DFT results

When NiAsO4·H2O [C2/c] is calculated with HSE06, the calculated direct band gap is 2.69 eV. When C$_{11}$H$_9$NO$_2$Se [P$\bar{1}$] is calculated with r2SCAN + spin-orbit coupling, the SOC-induced valence-band spin splitting is 0.00 meV, the valence-band spin-splitting constant is 0.00 eV Å, the conduction-electron spin splitting is 0.00 meV and the spin-splitting coefficient α$_{CB}$ is 0.00 eV Å. We ran r2SCAN on Y$_6$CrGe$_2$S$_{14}$ [P1] and found that its energy above the convex hull is 16 meV per atom, its cohesive energy is 5.12 eV atom⁻¹ and its mass per unit volume is 4.03 g cm⁻³. When a (001) film of Cu$_2$Al (thickness ≈ 11 Å) is calculated with LDA, the calculated band gap is 0.00 eV. We ran r2SCAN + spin-orbit coupling on holes in BeCdSi$_2$As$_4$ [I$\bar{4}$] and found that its maximum power factor divided by relaxation time at 300 K with a Seebeck coefficient magnitude of at least 100 μV/K is 8.4 ×10¹⁰ W/(m K² s). When Sr$_3$La$_2$Co$_4$FeO$_{15}$ [P1] is calculated with r2SCAN+U, the energy above the convex hull is 25 meV per atom and the mass per unit volume is 6.27 g cm⁻³. When nitrogen at the oxygen position adjacent to chlorine at the oxygen position in monoclinic ZrO$_2$ is calculated with PBE0 (remark: Cl_O–N_O(+5) may not be converged), the metastable (+5/+4) defect level above the top of the valence band is 1.83 eV. When MoO$_3$ [P6$_3$] is calculated with r2SCAN, the magnitude of e²qQ/h at the O site is 1.88 MHz and the highest pure quadrupole resonance frequency of oxygen is 0.555 MHz. When copper in an interstitial position in Y$_2$(CO$_3$)$_3$ [I2$_1$3] is calculated with r2SCAN with HSE06 band edges (remark: further charges may be stable), the ZPL position for hole capture by a center of charge -1 is 4.79 eV, the reorganisation energy λ for hole capture by a centre of charge -1 is 1.42 eV, the average phonon energy for hole capture in charge state -1 is 81 meV, the classical hole capture barrier from the configuration coordinate diagram (initial charge -1) is 2.00 eV, the emission peak energy for radiative hole capture in charge state -1 is 3.37 eV and the emission bandwidth at 300 K for hole capture by a center of charge -1 is 0.83 eV. We ran r2SCAN on MgZnSSe [R3m] and found that its conduction-band effective mass is 0.21 m_0. When Sr$_7$CaCoFe$_7$O$_{24}$ [R3m] is calculated with r2SCAN+U, the number of electrons in occupied 3d states per Co atom is 6.9, the DOS-weighted average of E − E$_F$ over occupied Co 3d states is -3.70 eV, the number of electrons in occupied 3d states per Fe atom is 5.6, the DOS-weighted average of E − E$_F$ over occupied Fe 3d states is -5.97 eV, the number of electrons in occupied 2p states per O atom is 5.1 and the DOS-weighted average of E − E$_F$ over occupied O 2p states is -2.56 eV. We ran PBEsol on NiSi [P63/mmc] (remark: without LO-TO splitting) and found that its highest phonon wavenumber at q = 0 (without LO–TO splitting) is 366 cm⁻¹. When NiSi (Pnma) is measured, the highest zone-centre phonon is 398 cm⁻¹ (film, Raman scattering at room temperature). When NaFeO$_6$I(11$\bar{2}$0) surface [P312] (5.0 Å thick film) is calculated with HSE06 (remark: doubtful: it includes the strain energy of another functional's geometry), the surface energy γ is 0.71 J/m^2. We ran r2SCAN on Mo$_2$CuGa$_5$ [Cmmm] and found that its number of electrons in occupied 4p states per Ga atom is 2.1 and its DOS-weighted average of E − E$_F$ over occupied Ga 4p states is -4.42 eV. When Ba$_3$PtS$_2$ [Immm] is calculated with r2SCAN+rVV10, the mean on-site force constant Φ$_{ii}$ of Ba is 67 N/m, the mean on-site force constant Φ$_{ii}$ of Pt is 43 N/m and the mean on-site force constant Φ$_{ii}$ of S is 62 N/m. We ran r2SCAN on a sheet of W$_2$ReMoS$_6$Se$_2$ and found that its mean nearest-neighbour distance is 2.413 Å, its vertical height h between the lowest and highest atoms is 3.285 Å, its a is 6.401 Å, its unit cell dimension b is 11.19 Å, its average distance between Mo and its 6 nearest neighbours is 2.445 Å and its average distance between Re and its 6 nearest neighbours is 2.437 Å.